tetragonal diplatinum silicide | AM05 | formation energy: -0.8 eV atom⁻¹; vs observed: formation enthalpy -190 kJ/mol (298.15 K, calorimetry)
Sc2MnGa3 in P63/mmc | r2SCAN meta-GGA | formation energy: -0.6 eV atom⁻¹
PaO(BO₃) in C2/m | r²SCAN+rVV10 | formation energy: -3.2 eV atom⁻¹
calcium yttrium oxide CaY₂O in R3̄m | r2SCAN meta-GGA | formation energy: -1.4 eV atom⁻¹